Within r2SCAN, Fr2NaEuF6 [Fm-3m, cubic] is found to have a net magnetization of 0.60 μB per atom. Within r²SCAN+rVV10, CsCuICl6 [P1, triclinic] is found to have a net magnetization of 0.11 μB per atom. Ti4NbWN6 [Cm, monoclinic] was studied in r2SCAN, where its net magnetization equals 0.00 μB per atom. Within r²SCAN+U, Ba3MnPu2O9 [P321, trigonal] is found to have a net magnetization of 0.00 μB per atom. Within r²SCAN+U, Li6CoV(CO3)2(PO4)2 [Pm, monoclinic] is found to have a net magnetization of 0.00 μB per atom. Nb3VTe8 [R-3m] was studied in rVV10 (remark: not the ground state), where its net magnetization equals 0.19 μB per atom. Within r²SCAN+U, NiU3O10 [P-1] is found to have a net magnetization of 0.00 μB per atom. Ca2Mn2N3 [C2/m, monoclinic] was studied in r2SCAN, where its net magnetization equals 0.00 μB per atom. Within r2SCAN, Ni12AgSb3 [P4/mmm, tetragonal] is found to have a net magnetization of 0.08 μB per atom. Within HSE06, a 2D slab of neptunium triiodide is found to have a net magnetization of 1.00 μB per atom. Within r²SCAN+U, La18Ni12O41 [Cm, monoclinic] is found to have a net magnetization of 0.00 μB per atom. La2O2(O2) [P-1] was studied in r²SCAN+rVV10, where its net magnetization equals 0.00 μB per atom. ScMn3Au12 [P4/mmm, tetragonal] (with the lattice vectors of ScMn3Pd12) was studied in PBEsol, where its net magnetization equals 0.80 μB per atom. LaSc3Ge2 [P4/nmm, tetragonal] was studied in r2SCAN, where its net magnetization equals 0.32 μB per atom. Within r²SCAN+U, pyroxene CaCoGe2O6 is found to have a net magnetization of 0.00 μB per atom. Ba4PdPt [C2/c, monoclinic] was studied in r²SCAN+rVV10, where its net magnetization equals 0.07 μB per atom. Within r2SCAN, LaY5Mg6 [Cmmm, orthorhombic] is found to have a net magnetization of 0.01 μB per atom. Within PBEsol, K4NiO4 [C2/m] (spins alternating (010) planes) is found to have a net magnetization of 0.00 μB per atom. NiTeF2 [R-3m, rhombohedral] was studied in r²SCAN+U+rVV10, where its net magnetization equals 0.50 μB per atom. Within r²SCAN+U, Bi5V2O12 [C2, monoclinic] is found to have a net magnetization of 0.00 μB per atom. Fe2CoNi4 [Imm2, orthorhombic] was studied in r2SCAN, where its net magnetization equals 1.49 μB per atom. Ce2GeN4 [Fd-3m, cubic] was studied in r2SCAN, where its net magnetization equals 0.00 μB per atom. Within PBEsol, CaGd3Cd12 [P-6m2, hexagonal] is found to have a net magnetization of 1.38 μB per atom. Within r²SCAN+rVV10, MnCo2Ge [Fm-3m, cubic] ((001) plane strained biaxially by -1.5%) is found to have a net magnetization of 1.25 μB per atom. Experimentally, unstrained MnCo2Ge (Fm-3m) has a saturation moment per atom of 1.278 μB (saturation magnetisation). Sr2CuO2Se [P4/mmm, tetragonal] was studied in r2SCAN, where its net magnetization equals 0.00 μB per atom. CeRhAs [Pnma, orthorhombic] was studied in r2SCAN (remark: in its own antiferromagnetic order), where its net magnetization equals 0.00 μB per atom. Within r2SCAN, Ba5Zr2P3 [I4/mmm] is found to have a net magnetization of 0.00 μB per atom. Within r²SCAN+rVV10, Tl3Hg2USe6 [C2/m, monoclinic] is found to have a net magnetization of 0.00 μB per atom. O [P41212] (at 6 GPa) was studied in LC-ωPBE, where its net magnetization equals 1.00 μB per atom. Hg3Se2F2 [I2_13, cubic] was studied in r²SCAN+rVV10, where its net magnetization equals 0.00 μB per atom. RbNa8Ag4 [I4/mmm] was studied in r2SCAN, where its net magnetization equals 0.00 μB per atom. Within r2SCAN, TcGe [P2_13, cubic] is found to have a net magnetization of 0.00 μB per atom.